{"formula": "CaAuBi", "sg": "F-43m", "xc": "DFT-r2SCAN", "spectral width of the hyperbolic region [eV]": 0.00, "metric chroma (C*)": 5, "lightness in CIE L*a*b* colour space": 75, "color coordinate a*": 2, "b* component in CIE L*a*b* color space": -5, "minimum principal-axis plasma energy ħω_p,min [eV]": 1.73}
{"formula": "tetragonal CdZnSe2", "sg": "P-4m2, no. 115", "case": "-2% uniaxial strain along [001]", "xc": "DFT-PBEsol", "G_VRH [GPa]": 20.39, "aggregate Young's modulus Y (VRH) [GPa]": 54.90, "elastic modulus C11 [GPa]": 91.91, "elastic modulus C12 [GPa]": 34.60, "elastic modulus C13 [GPa]": 52.07}
{"formula": "orthorhombic KNa2BO3", "sg": "Pmmn, no. 59", "xc": "DFT-HSE06", "calculated Eg (direct) [eV]": 4.99}
{"formula": "L21 YbAu2In", "xc": "DFT-r2SCAN", "mean atomic volume [Å³/atom]": 20.9, "measured": "volume = 20.18 Å³/atom (diffraction)"}